First-principles data

| Crystal | Space group | Case | Theory | Result | experiment |
|---|---|---|---|---|---|
| BiCs2F6 | #164 | - | r²SCAN | lattice constant a 6.503 Å; lattice constant c 5.020 Å; density 5.317 g/cm³; mean distance to the nearest neighbour 2.350 Å; shortest distance between two atoms 2.139 Å | - |
| NbSi2O6 | #162 | uniaxially strained by +1.5% along [0001] | r²SCAN | lattice constant a 4.614 Å; lattice constant c 4.500 Å; density 4.905 g/cm³; mean distance to the nearest neighbour 1.813 Å; shortest distance from Nb to its first shell of neighbours 2.081 Å; longest distance from Nb to its first shell of neighbours 2.081 Å | - |
| Ca3WO6 | P21/c | - | BEEF-vdW | lattice constant a 5.596 Å; lattice constant b 5.869 Å; lattice constant c 9.832 Å; cell angle β 124.52 degrees | a = 5.54, b = 5.79 Å (powder XRD, on the paper's own axes) |
| Hg4CdS4Te | #119 | - | r²SCAN | lattice constant a 4.298 Å; lattice constant c 29.94 Å; density 7.031 g/cm³; mean distance to the nearest neighbour 2.597 Å; mean distance from S to its 4 nearest neighbours 2.576 Å | - |
| krypton | #194 | at 8 GPa | HSE06+D3 | lattice constant a 3.452 Å; lattice constant c 5.638 Å; density 4.782 g/cm³; mean distance to the nearest neighbour 3.452 Å | Kr (fcc, Fm-3m) at ambient pressure: density = 3 g/cm³ (85 K, X-ray) |
| SrB4O7 | Pmn21 | Zn substituting for B (site 2 of 2), 1 in 16 | HSE | lattice constant a 10.87 Å; lattice constant b 4.482 Å; lattice constant c 4.290 Å; mean distance from the doped site to its 4 nearest neighbours 1.869 Å; change in volume per atom 4.010 % | - |
| W3TaSe6Te2 | #25 | Fe at the W position (site 2 of 3), site fraction 1/6 | rVV10 | lattice constant a 3.463 Å; lattice constant b 13.31 Å; lattice constant c 6.005 Å; mean distance from the doped site to its 6 nearest neighbours 2.541 Å; change in volume per atom -0.204 % | - |
| Al5NiAgBa | #5 | - | r²SCAN | lattice constant a 8.445 Å; lattice constant b 10.19 Å; lattice constant c 4.150 Å; density 4.686 g/cm³; mean distance to the nearest neighbour 2.564 Å | - |